With HSE06 hybrid DFT, we obtain for Cs₄La₃BiS₈ [R3̄m] a theoretical band gap including spin-orbit coupling of 2.79 eV.

Calculations on Sr₂PdSn₂O₈ [C2/m] (at 300 K) with r2SCAN meta-GGA yield a median heat-carrier MFP of 81 nm, a median heat-carrier speed of 2.9 km s⁻¹ and a median τ of heat-carrying phonons of 25 ps.

With HSE06 hybrid DFT, we obtain for K2LaP2S7 [P21/c] a theoretical smallest direct band-gap energy Eg,dir of 3.38 eV and a theoretical band gap including spin-orbit coupling of 3.38 eV.

With r2SCAN meta-GGA, we obtain for RbCa(NH₂)₃ [C2/c] a slope of Eg versus pressure of 189 meV/GPa, a theoretical volume deformation potential of the band gap aV of -2.59 eV, a theoretical slope of the minimum direct gap vs. ln(V/V0) of -2.87 eV and a bulk modulus of elasticity of 13.7 GPa.

Calculations on hole carriers in ZnBe₃Te₄ [P4̄3m] with r²SCAN + SOC yield a 900 K Seebeck coefficient when doped to 1e+18 carriers per cubic centimeter of 607 μV/K, a 900 K Seebeck coefficient when doped to 1e+19 carriers per cubic centimeter of 409 μV/K, a 900 K Seebeck coefficient when doped to 1e+20 carriers per cubic centimeter of 221 μV/K and a 900 K Seebeck coefficient when doped to 1e+21 carriers per cubic centimeter of 85 μV/K.

Calculations on Ti₄Nb₄Zn [I4/mmm] with r2SCAN meta-GGA (remark: metallic, and in good metals electrons carry most of the heat) yield a bulk modulus divided by modulus of rigidity of 3.17, a P-wave velocity VP of 5.39 km s⁻¹, a transverse wave speed cT of 2.54 km s⁻¹, a Debye sound velocity vD of 2.86 km s⁻¹, a Debye temperature (ΘD) of 331 K and a κL,min of 0.88 W/(m·K).

With r²SCAN+U, we obtain for W2O2(PO4)(P2O7) [P-1] an energy above the convex hull of 1 meV atom⁻¹ and a mass per unit volume of 4.25 g cm⁻³.

With r2SCAN meta-GGA, we obtain for Ba₃Al₂N₄ [Pnna] (at 300 K) a 100 × F_cubic/F_harmonic at classical thermal displacements of 15, a 100 × τ_4ph⁻¹/τ_total⁻¹ for heat-carrying modes of 6 and a coherence contribution to lattice thermal conductivity in percent of 16.

Calculations on PdIn₂ [Fddd] with r2SCAN meta-GGA yield an average Bader charge of Pd of -0.73 e and an average Bader charge of In of 0.36 e.

With r²SCAN+rVV10, we obtain for HeAs₂O₃ [Fd3̄m] an average Bader charge of He of -0.02 e, an average Bader charge of As of 1.86 e and an average Bader charge of O of -1.23 e.

With r2SCAN meta-GGA, we obtain for La₁₂Co₅Sb [Immm] an average volume per atom of 28.2 A^3/atom.

Calculations on Li₂Pd₅Sn [I4/mmm] with r2SCAN meta-GGA yield an unscreened Drude ħω_p of 3.83 eV, a smallest eigenvalue of the unscreened plasma frequency tensor of 3.62 eV, a localized surface plasmon resonance quality factor −ε1/ε2 at 633 nm of 0.19, a solar absorptance of an opaque sample of 38 %, a visible light transmittance of a 10 nm film of 27 % and a width of the photon-energy range with hyperbolic dispersion of 0.00 eV.

With DFT-LDA, we obtain for delafossite silver aluminate [R3̄m] (-1% biaxial strain in the (0001) plane) an average volume per atom of 10.5 A^3/atom. In the lab, unstrained AgAlO2 (P63/mmc) shows a volume of 11.09 Å³/atom (diffraction).

With r2SCAN meta-GGA, we obtain for La4Si2O7S3 [I41/amd] a hole effective mass mh* in the (001) plane of 44 m0 and a hole effective mass along the c axis of 15 m0.

With PBEsol+DMFT at 600 K with a fixed double counting, paramagnetic, we obtain for LiCo2O4 [C2/c] (double counting: fixed, bands: pbesol, kelvin: 600) an energy gap from paramagnetic DMFT of 0.0 eV, a correlation-induced mass enhancement calculated with DMFT of 1.72, a DMFT Sommerfeld coefficient Cel/T per formula unit of 38.7 mJ/(mol K²), a largest persistent on-site moment along one axis in the paramagnetic DMFT solution of 0.53 μ_B and a largest equal-time local moment along one axis in DMFT of 1.39 μ_B.

Calculations on CB₄Cl₆O [R3m] with HSE06+BSE yield a binding energy of the first direct exciton of 2.477 eV and a refractive index at 589 nm including excitonic effects of 1.823.

With r²SCAN+U+rVV10, we obtain for Rb₃Tl₃CrBr₈ [C2/m] an electron effective mass m* of 4.50 m0.

Calculations on potassium triniobate [Cmcm] with r2SCAN meta-GGA yield a conduction-band density-of-states effective mass of 2.1 m0, an effective density of states in the conduction band at room temperature of 7.5e+19 cm⁻³, an energy separation between the two lowest conduction bands of 0.03 eV, a hole effective mass mp* of 6.7 m0, a valence band DOS mass of 10 m0 and a NV (300 K) of 8.2e+20 cm⁻³.

Calculations on VSbO4 [I41md] with r2SCAN meta-GGA yield a magnetization M of 0.33 μ_B/atom.

Calculations on chromium nitride [I4₁md] with r2SCAN meta-GGA yield a shear modulus μ of 211 GPa, a Young's modulus of 485 GPa, a Poisson's ratio σ of 0.15, a mass per unit volume of 6.64 g cm⁻³, a bulk modulus of elasticity of 229 GPa and an elastic anisotropy index Aᵁ of 0.28. Measurements on CrN (Fm-3m) find a Young's modulus of 400 GPa (298 K) and a Poisson's ratio of 0.22 (film). Measurements on CrN (Pnma) find a bulk modulus of 243 GPa (zero-pressure modulus from compression). Measurements on CrN (cubic, Fm-3m) find a density of 6.14 g/cm³ (theoretical density).

Calculations on potassium hexachlorotechnetate [Fm3̄m] with r²SCAN+rVV10 and HSE06 (remark: has imaginary modes) yield an ε_inf of 3.19, an optical refractive index of 1.79, a birefringence magnitude of 0.000, a R (below Eg) of 0.080, an electronic polarizability of 23.1 Å³ per formula unit and a wavenumber of the highest-lying longitudinal polar phonon of 366 cm^-1.

Calculations on Ba₁₂Au₆Sn [Im3̄] with r2SCAN meta-GGA yield a volume dependence of the magnetic moment, ∂ln m/∂ln V of 2.28 and a bulk modulus of elasticity of 18.3 GPa.

With r²SCAN+rVV10, we obtain for Cu₂C₆N₅H₄Br [Cc] a ΔHf of 0.06 eV/atom.

Calculations on Y₉Pt₁₃ [C2/m] with r2SCAN meta-GGA yield an average volume per atom of 20.3 A^3/atom.

With MACE-MPA-0 (machine-learned potential), we obtain for Hf4NiZn [Cmmm] (on the lattice of Hf4PdZn) (remark: without LO-TO splitting) a top zone-centre optical mode of 148 cm^-1.

With r²SCAN+rVV10, we obtain for gallium(III) sulfide [Cmc2₁] a constant-volume specific heat (Cv, 298 K) of 0.473 J g⁻¹ K⁻¹.

With r²SCAN+U shifted to the HSE06 gap, we obtain for cobalt arsenate [P2₁/c] a refractive index n for 589 nm light polarised at 36° to the c axis of 1.89, a refractive index along the b axis at 589 nm of 1.91 and a n (λ = 589 nm, E at 37° to a) of 1.92.

With r2SCAN meta-GGA, we obtain for CaScCu₂Pb₂ [P3̄m1] a lowest optical phonon frequency at Γ (imaginary shown as negative) of 57.93 cm^-1.

With MACE-MPA-0 (machine-learned potential), we obtain for a neutral Cu-site vacancy (next to 4 Al, 6 Cu and 2 Ti) in TiCu₂Al [P2/m] (36-atom cell, from the pure elements) a formation enthalpy of 0.98 eV.

Calculations on ordered Mg₀.₄Cd₀.₆Te₀.₂S₀.₈(001) [I4̄m2] (outermost layer half a plane of Te, subsurface Cd) with r²SCAN+rVV10 yield a change in distance of the outermost Te atoms from the slab midplane on relaxation of 0.26 Å.

Calculations on La₄Ni₂Au [Cc] with r2SCAN meta-GGA yield a DOS at EF with SOC of 0.86 per eV per atom.

With r²SCAN with HSE06 band edges, we obtain for a F-for-Se substitution in Ga₂GeSe [I4̄2d] (in the growth that favours it most) (remark: further charges may be stable) a formation energy with the Fermi level at midgap of 1.85 eV.